Ga6InP7 (space group Imm2) by vdW-DF2 -> volume per atom 23 Å³/atom
ordered MnPt5As0.5P0.5 (space group I4/mmm), without spin polarization by DFT-PBEsol -> volume per atom 15 Å³/atom
In2Sb (space group P63/mmc) by hybrid DFT (HSE06) -> volume per atom 27 Å³/atom
Fe2LaSi (space group R-3m) by DFT (r2SCAN) -> volume per atom 19 Å³/atom
CeCsF6K2 (space group R3) by r2SCAN+U -> volume per atom 22 Å³/atom
AuCrPt6 (space group P4/mmm), alternating spin-up and spin-down (001) planes by DFT-PBEsol -> volume per atom 15 Å³/atom
Bi2RhY (space group I4/mmm) by r2SCAN+rVV10 -> volume per atom 24 Å³/atom
Ni3Ru2Ir4 (space group C2/m) by DFT (r2SCAN) -> volume per atom 13 Å³/atom
Rh2GeO5 (space group P-1) by hybrid DFT (HSE06) -> volume per atom 11 Å³/atom
BaMgO7Te2 (space group Ama2) by DFT (r2SCAN) -> volume per atom 14 Å³/atom; vs lab value: volume = 14.04 Å³/atom (296 K, diffraction)
CCo2 (space group Pnnm), uniaxially strained by +1.2% along [100] by OFR2 -> volume per atom 9 Å³/atom; vs lab value: unstrained CCo2 (Pnnm): volume = 9.38 Å³/atom (diffraction)
FeIrSi8 (space group Cmmm) by hybrid DFT (HSE06) -> volume per atom 15 Å³/atom
Sr3La4O9 (space group Cc) by DFT (r2SCAN) -> volume per atom 16 Å³/atom
Am2(CO3)2(C2O4)·2H2O (space group Amm2) by DFT (r2SCAN) -> volume per atom 14 Å³/atom
B2Os3Y (space group P6/mmm) by DFT (r2SCAN) -> volume per atom 13 Å³/atom
Y3Rh8Sn (space group R3m) by DFT (r2SCAN) -> volume per atom 17 Å³/atom
CuFe2O12P3 (space group P-1) by r2SCAN+U -> volume per atom 11 Å³/atom
corundum-type O3Ti2 (space group R-3c), uniaxially strained by +1.5% along [1-100] by DFT (r2SCAN) -> volume per atom 10 Å³/atom; vs lab value: unstrained O3Ti2 (R-3c): volume = 10.44 Å³/atom (diffraction)
CdCl6RhTl (space group P312) by PET-OMAD-S (machine-learned potential) -> volume per atom 27 Å³/atom
Be2Ce3Si4 (space group C2/m) by DFT (r2SCAN) -> volume per atom 19 Å³/atom
Sc3RhCo2 (space group P4/mmm) by PET-OMat-S (machine-learned potential) -> volume per atom 16 Å³/atom
PtSe2 (space group P-3m1) by rev-vdW-DF2 -> volume per atom 21 Å³/atom; vs lab value: volume = 20.18 Å³/atom (diffraction)
RbHoSnI6 (space group P312) by r2SCAN+rVV10 -> volume per atom 46 Å³/atom
IrMo2Pt5 (space group Amm2), (001) in-plane biaxial strain of -1% by DFT-PBEsol -> volume per atom 15 Å³/atom